Computed values

Task: estimate the r2SCAN meta-GGA result for a (10-1)-oriented V₂S₃ surface (space group P2₁/m) (outermost layer S, subsurface S and V, from the bulk band edges).
Answer: surface electron affinity 5.1 eV

In the lab, FeCl2·2H2O (C2/m) shows a Néel temperature of 23 K and a Curie-Weiss temperature of 12 K (along alpha axis (in ac plane, 32° from c)).
Q: What does r2SCAN+U+rVV10 give for rokühnite (FeCl₂·2H₂O)?
A: The Neel temperature is 12 K, the mean field temperature is 19 K, the Curie Weiss temperature is 1.9 K, the magnon bandwidth is 4.2 meV, the fastest magnon speed is 0.84 km/s and the slowest magnon speed is 0.37 km/s.

In experiments on Ni (Fm-3m), the volume is 10.94 Å³/atom (293 K, diffraction).
Q: What does MEAM (force field) give for Ni (space group Fm-3m)?
A: The volume is 11 Å³/atom.

Task: estimate the r2SCAN meta-GGA result for Tl₃CuF₆ (space group R-3m).
Answer: volume 18 Å³/atom

Q: What does r2SCAN meta-GGA give for Pd₂AgAu₃ (space group Fddd)?
A: The field gradient Vzz (Ag) is -0.48 ×10²¹ V/m² and the field gradient's asymmetry (Ag) is 0.55.

Task: estimate the r2SCAN meta-GGA result for Mg6BiSbN (space group F-43m).
Answer: volume 20 Å³/atom

As measured, MgTi2O5 (Cmcm) has a density of 3.66 g/cm³.
Task: estimate the r2SCAN meta-GGA result for karrooite (MgTi₂O₅) (space group Cmcm).
Answer: density 3.66 g/cm³ and cohesive energy 6.44 eV/atom

Task: estimate the DFT-LDA result for Rb₃ScF₆ (space group Fm-3m).
Answer: formation energy -3.5 eV/atom